| Crystal | Space group | System | Theory | Result | experiment |
|---|---|---|---|---|---|
| CuTiSn | P6₃mc | - | HSE06 hybrid DFT | lowest optical phonon at the zone centre (negative if imaginary) 64.62 cm⁻¹ | - |
| URhIn₅ | P4/mmm | - | r2SCAN meta-GGA | plasma frequency 3.74 eV; rms Fermi velocity 5.74 ×10⁵ m/s; resistivity times mean free path 21.9 ×10⁻¹⁶ Ω m²; lowest plasma frequency 3.04 eV; highest plasma frequency 4.05 eV; resistivity times mean free path along best axis 19.4 ×10⁻¹⁶ Ω m² | - |
| Ra₂PbSe₃ | Immm | - | HSE06 hybrid DFT | calculated least direct gap 2.51 eV; calculated band gap with spin-orbit coupling 2.14 eV; calculated least direct gap with spin-orbit coupling 2.16 eV | - |
| Ba₃Sc₂Cu₂O₅S₂ | I4/mmm | -1.5% strain applied along the [001] axis | evGW@r2SCAN | calculated band gap 3.18 eV | unstrained Ba3Sc2Cu2O5S2 (I4/mmm): band gap = 3.27 eV (powder, diffuse reflectance) |
| (101) TaSn₂ surface | I4/mcm | thickness t = 8.6 Å | r2SCAN+SOC | work function 4.36 eV | - |
| BaAsN | C2/m | - | r2SCAN+rVV10 | mean Bader charge (Ba) 1.33 e; mean Bader charge (As) -0.90 e; mean Bader charge (N) -0.43 e | - |
| LiCe3(PO4)4 | P1 | - | r2SCAN+U | energy above hull 0.0 meV/atom; density 4.46 g/cm³ | - |
| GaSnAsO₆ | P-31c | - | r2SCAN shifted to the HSE06 gap | onset of direct absorption at 1 per μm 3.26 eV; calculated onset above band gap 0.14 eV; onset of direct absorption at 10 per μm 5.60 eV; direct absorption at 589 nm 0.00 per μm; efficiency of an ideal solar cell 0.5 μm thick by direct absorption 2.2 % | - |
| BaLa₃Mn₄O₁₂ | Im-3m | - | r2SCAN+U | unscreened plasma energy of free electrons 3.35 eV; lowest plasmon 12.36 eV; sunlight absorbed by an opaque piece 69 %; daylight through a 10 nm film 79 %; mean interband ε2 from 800 to 2500 nm 3.2 | - |
| HfZr₅Ga₃ | P6₃/mcm | - | r2SCAN meta-GGA | formation energy -0.47 eV per atom | - |
| Ta2NiS6 | C2/m | - | r2SCAN+rVV10 | sunlight absorbed by an opaque piece 67 %; daylight through a 10 nm film 45 %; width of hyperbolic range 0.00 eV; mean interband ε2 from 800 to 2500 nm 5.1 | - |
| CaMnOS | Cmc2₁ | - | r2SCAN meta-GGA | electrons per atom (filled shells, Mn 3d) 5.3; band centre from the valence band top (filled shells, Mn 3d) -1.95 eV; electrons per atom (filled shells, O 2p) 5.3; band centre from the valence band top (filled shells, O 2p) -3.54 eV; electrons per atom (filled shells, S 3p) 5.3; band centre from the valence band top (filled shells, S 3p) -2.74 eV | - |
| Sr₂ZnAsN | P2₁/m | temperature: 300 | Boltzmann equation in PET-MAD, on a structure that the potential relaxed and DFT didn't | mean lattice thermal conductivity at 300 K by the Boltzmann equation in a learned potential 3.52 W/(m K); lattice thermal conductivity in its best direction at 300 K by the Boltzmann equation in a learned potential 4.91 W/(m K); lattice thermal conductivity in its worst direction at 300 K by the Boltzmann equation in a learned potential 2.46 W/(m K); ratio of the best direction's lattice thermal conductivity to the worst's at 300 K by the Boltzmann equation in a learned potential 2.00; mean lattice thermal conductivity with one isotope of each element at 300 K by the Boltzmann equation in a learned potential 3.55 W/(m K); mean width of the phonons, as a share of their frequency, at 300 K by the Boltzmann equation in a learned potential 1.71 % | - |
| SrAg₂P₄O₁₂ | P4/nbm | - | r2SCAN meta-GGA | field gradient Vzz (P) -7.80 ×10²¹ V/m²; field gradient's asymmetry (P) 0.64 | - |
| Rb₂TlInSe₄ | I-4 | - | r2SCAN+rVV10 | energy above hull 53 meV/atom; cohesive energy 3.10 eV/atom; density 4.99 g/cm³; formation energy with spin-orbit coupling -0.911 eV/atom | - |
| RbTlCoBr₄ | P2₁/m | - | r2SCAN+U+rVV10 | field gradient Vzz (Rb) -3.00 ×10²¹ V/m²; field gradient's asymmetry (Rb) 0.32; quadrupole coupling size (Rb) 9.70 MHz; highest NQR line (Rb) 4.93 MHz; field gradient Vzz (Tl) -2.61 ×10²¹ V/m²; field gradient's asymmetry (Tl) 0.08 | - |
| CsNbN₂ | Fd-3m | - | HSE06 hybrid DFT | formation energy -0.85 eV per atom | - |
| LaFe₄Si₄ | I4/m | - | r2SCAN meta-GGA | largest spin moment within a sphere 2.12 μB; best other order less best altermagnet -117 meV per magnetic atom | - |
| Tl2VF6 | Fm-3m | +0.8% uniaxial strain along [111] | optB88-vdW | spin polarisation near the Fermi level 100 %; largest spin moment on one atom 0.954 μB | - |
| titanium tetrafluoride | Pnma | - | r2SCAN+rVV10 | isochoric specific heat at 298 K 0.807 J/(g K) | - |
| InI3 | Fddd | - | r2SCAN meta-GGA | formation energy -0.63 eV per atom | InI3 (P21/c): formation enthalpy = -238 kJ/mol (298 K) |
| LiLa₂C₃O₉F | P-6m2 | - | DFT-LDA | formation energy -2.68 eV per atom | - |
| TaWTi | Amm2 | - | DFT (PBEsol) | density of states within about 0.2 eV of the Fermi level 1.154 states/eV per atom; shear modulus (Hill average) 72.43 GPa; Young's modulus (Hill average) 194.3 GPa; Drude plasma energy (mean over directions) 5.584 eV; resistivity times mean free path, ρλ (mean over directions) 7.023 10⁻¹⁶ Ω m²; Poisson's ratio (Hill average) 0.341 | - |
| Ti₂PdFeZn₂In₂ | P-4m2 | - | DFT (PBEsol) | elastic constant C13 120.9 GPa; elastic constant C33 148.0 GPa; elastic constant C44 70.28 GPa; largest spin moment on one atom 1.597 μB; Poisson's ratio (Hill average) 0.385; longitudinal speed of sound in a polycrystal 4.511 km/s | - |